DFT results

| compound | symmetry | system | functional | remark | result | expt. |
|---|---|---|---|---|---|---|
| C14H8N2O8 | Aea2 | - | r2SCAN+rVV10 | - | E_f -0.49 eV per atom | - |
| LiScSi₂O₆ pyroxene | C2/c, #15 | - | r2SCAN meta-GGA | - | cell volume per atom 11.0 Å3/atom | volume = 11.02 Å³/atom (diffraction) |
| KBeVTe3 | P21/m | - | r2SCAN+rVV10 | - | electron effective mass m_n* (density of states) 2.0 m₀; N_C (300 K) 6.8e+19 cm⁻³; CB1–CB2 separation within the CBM spin channel 0.00 eV; opposite-spin CB edge relative to the overall CB minimum 0.98 eV; m_h 0.44 m₀; hole DOS mass m_dh 0.72 m₀ | - |
| tetragonal gadolinium palladium silicide GdPd₂Si₂ | I4/mmm, #139 | - | r2SCAN meta-GGA | - | one-dimensional rms displacement of Gd atoms at 298 K 0.076 Å; one-dimensional rms displacement of Pd atoms at 298 K 0.080 Å; one-dimensional rms displacement of Si atoms at 298 K 0.077 Å | - |
| tetragonal magnesium beryllium tin arsenide MgBeSn₂As₄ | I4̄, #82 | - | B3LYP | - | cell volume per atom 25.8 Å3/atom | - |
| orthorhombic Li₂SrNiCuN₂ | Amm2, #38 | - | r2SCAN meta-GGA | - | density 4.40 g/cm^3 | - |
| tetragonal AgIn₃P₂Se₂ | P4̄m2, #115 | O substituting for P, under the most favorable growth conditions for the defect | r2SCAN+rVV10 with HSE06 band edges | further charges may be stable | midgap formation energy 2.35 eV | - |
| orthorhombic intermetallic Au₂Zn₃ (131) surface | Fdd2, #43 | - | r2SCAN+rVV10 | - | surface formation energy 1.10 J/m^2 | - |
| cubic ordered Mg₀.₂₅Zn₀.₇₅S | P4̄3m, #215 | N substituting for S | HSE06 hybrid DFT | - | charge-state transition level (−/0) referenced to the VBM 0.56 eV; charge-state transition level (−/0) under the CBM 3.01 eV | - |
| cubic KSrFeAmO₆ | F4̄3m, #216 | - | r2SCAN+U | - | abs(C_Q) for O 4.66 MHz; highest pure quadrupole resonance frequency of oxygen 1.31 MHz | - |
| cubic intermetallic LiAg | Fd3̄m, #227 | - | DFT-LDA | - | electronic density of states near the Fermi level (within about 0.2 eV) 0.319 states/eV per atom | - |
| orthorhombic silver tin telluride AgSn₂Te₃ | Immm, #71 | under uniaxial strain of +3% in the [010] direction, other dimensions fixed | HSE06 hybrid DFT | - | softest optical mode frequency at q = 0 (negative if unstable) -42.92 cm^-1 | - |
| rhombohedral ordered Mg₀.₄Zn₀.₆S₀.₂Se₀.₈ | R3m, #160 | - | r2SCAN+D3(BJ) | - | theoretical lowest direct bandgap 2.221 eV | - |
| gallium arsenide GaAs | - | Li interstitial | r2SCAN with HSE06 band edges | - | charge-state transition level (0/+) under the CBM 0.01 eV | - |
| niobium iron antimonide (110)/lithium zinc nitride (110) interface | - | - | r2SCAN+rVV10 | - | interface separation energy 2.22 J/m^2; shortest interatomic distance across the interface 1.96 Å; interface dipole potential 1.48 eV | - |
| Zn2GaPN4 | I-4 | Ga vacancy, in equilibrium with the phases into which the crystal would decompose | r2SCAN with HSE06 band edges | - | formation energy at the VBM for charge state +3 4.82 eV; formation energy at the VBM for charge state +2 5.81 eV; formation energy at the VBM for charge state 0 6.66 eV; formation energy at the VBM for charge state -1 8.16 eV; formation energy at the VBM for charge state -2 10.03 eV; formation energy at the VBM for charge state -3 12.28 eV | - |
| triclinic Nb₈O₃(PO₄)(P₂O₇)₇ | P1, #1 | - | r2SCAN shifted to the HSE06 gap | - | refractive index n at 34° from [100] (λ = 589 nm) 1.52; index of refraction at 589 nm along a principal axis tilted 5° from b 1.66; refractive index n for 589 nm light polarised almost normal to the a–b plane 1.74 | - |
| tetragonal thallium indium chloride TlInCl₄ | I4₁/amd, #141 | - | r2SCAN+rVV10 | - | hull distance 88 meV/atom; cohesive energy 3.02 eV per atom; density 3.66 g/cm^3; ΔE_f with SOC -1.283 eV per atom | - |
| orthorhombic intermetallic Sc₆MgIr₅ | Immm, #71 | - | r2SCAN meta-GGA | - | theoretical band gap 0.00 eV | - |
| VAgSb | P4/nmm | - | r2SCAN meta-GGA | - | mean net atomic charge of V from Bader analysis 0.46 e; mean net atomic charge of Ag from Bader analysis -0.01 e; mean net atomic charge of Sb from Bader analysis -0.45 e | - |
| tetragonal ordered Fe₂NiGe₀.₅Si₀.₅ | P4̄m2, #115 | - | r2SCAN meta-GGA | - | EFG asymmetry parameter η at the Si site 0.00 | - |
| Cs3AgMn2Cl9 | P-3m1 | - | r2SCAN+U+rVV10 | - | spontaneous magnetization 0.27 T; spin polarisation P(E_F) 100 % | - |
| cubic barium zirconium tin oxide Ba₂ZrSnO₆ | Fm3̄m, #225 | at 3 GPa | r2SCAN meta-GGA | - | softest optical mode frequency at q = 0 (negative if unstable) 78.19 cm^-1; direction-averaged optical dielectric constant 4.265; isotropically averaged refractive index n(λ → ∞) 2.065; Δn (n_e − n_o) 0.000 | - |
| laurionite-type Sr(OH)I | - | - | r2SCAN meta-GGA | - | one-dimensional rms displacement of Sr atoms at 298 K 0.134 Å; one-dimensional rms displacement of O atoms at 298 K 0.130 Å; one-dimensional rms displacement of H atoms at 298 K 0.221 Å; one-dimensional rms displacement of I atoms at 298 K 0.141 Å | - |